Ti₃C₂N [#71]
functional: r²SCAN
shear modulus μ: 214 GPa
modulus of elasticity: 510 GPa

paralstonite BaCa(CO₃)₂
functional: r²SCAN
shear modulus μ: 28.2 GPa
modulus of elasticity: 74.1 GPa
Poisson's coefficient ν: 0.31
theoretical density: 3.70 g/cm^3
bulk modulus −V(∂P/∂V): 63.4 GPa
universal anisotropy index A^U: 0.34
expt.: density = 3.62 g/cm³ (paralstonite, X-ray density, X-ray cell), bulk modulus = 60 GPa (alstonite, earlier experiment)

AuAlCr4S8 [F-43m]
functional: r²SCAN
shear modulus μ: 40.1 GPa
modulus of elasticity: 106 GPa
Poisson's coefficient ν: 0.32
theoretical density: 4.49 g/cm^3
bulk modulus −V(∂P/∂V): 97.3 GPa
universal anisotropy index A^U: 0.08

Ca₆Si₂NF [#225]
functional: r²SCAN
shear modulus μ: 47.3 GPa
modulus of elasticity: 111 GPa
Poisson's coefficient ν: 0.17
theoretical density: 2.53 g/cm^3
bulk modulus −V(∂P/∂V): 55.5 GPa
universal anisotropy index A^U: 0.01

Mn₄Sn [#87]
functional: r²SCAN
shear modulus μ: 44 GPa
modulus of elasticity: 110 GPa

Li2In2AlGe2As [Cc]
functional: r²SCAN
shear modulus μ: 41 GPa
modulus of elasticity: 99 GPa

SrLaSi2 [Cmcm]
functional: r²SCAN
shear modulus μ: 38.5 GPa
modulus of elasticity: 91.3 GPa
Poisson's coefficient ν: 0.19
theoretical density: 4.29 g/cm^3
bulk modulus −V(∂P/∂V): 45.6 GPa
universal anisotropy index A^U: 0.72

Rh₅IrS₈ [#216]
functional: r²SCAN
shear modulus μ: 26.2 GPa
modulus of elasticity: 74.4 GPa
Poisson's coefficient ν: 0.42
theoretical density: 6.80 g/cm^3
bulk modulus −V(∂P/∂V): 152 GPa
universal anisotropy index A^U: 0.34

BaRhZnGa₂ [#123]
functional: r²SCAN
shear modulus μ: 40.3 GPa
modulus of elasticity: 102 GPa
Poisson's coefficient ν: 0.27
theoretical density: 6.53 g/cm^3
bulk modulus −V(∂P/∂V): 74.1 GPa
universal anisotropy index A^U: 2.1

Pt2SbTe [R3m]
functional: r2SCAN+rVV10
shear modulus μ: 21.3 GPa
modulus of elasticity: 58.1 GPa
Poisson's coefficient ν: 0.37
theoretical density: 11.8 g/cm^3
bulk modulus −V(∂P/∂V): 70.7 GPa
universal anisotropy index A^U: 0.50

Ti₂GaAl [#123]
functional: r²SCAN
shear modulus μ: 79.1 GPa
modulus of elasticity: 196 GPa
Poisson's coefficient ν: 0.24
theoretical density: 5.07 g/cm^3
bulk modulus −V(∂P/∂V): 125 GPa
universal anisotropy index A^U: 0.70

Pd₆AgSn [#123]
functional: r²SCAN
shear modulus μ: 38.6 GPa
modulus of elasticity: 107 GPa
Poisson's coefficient ν: 0.39
theoretical density: 11.4 g/cm^3
bulk modulus −V(∂P/∂V): 161 GPa
universal anisotropy index A^U: 2.4

Am₂Ge₂O₇ [#227]
functional: r²SCAN
shear modulus μ: 102 GPa
modulus of elasticity: 263 GPa
Poisson's coefficient ν: 0.28
theoretical density: 9.57 g/cm^3
bulk modulus −V(∂P/∂V): 202 GPa
universal anisotropy index A^U: 0.02

Pd₅GeAs [#123]
functional: r²SCAN
shear modulus μ: 43.2 GPa
modulus of elasticity: 119 GPa
Poisson's coefficient ν: 0.38
theoretical density: 10.4 g/cm^3
bulk modulus −V(∂P/∂V): 165 GPa
universal anisotropy index A^U: 0.36

TbMn6Sn4Ge2 [P6/mmm]
functional: r²SCAN
shear modulus μ: 56 GPa
modulus of elasticity: 131 GPa

Ba₈Pt₄Sc₃O₁₈ [#221]
functional: r²SCAN
shear modulus μ: 55.1 GPa
modulus of elasticity: 142 GPa
Poisson's coefficient ν: 0.29
theoretical density: 6.98 g/cm^3
bulk modulus −V(∂P/∂V): 114 GPa
universal anisotropy index A^U: 0.23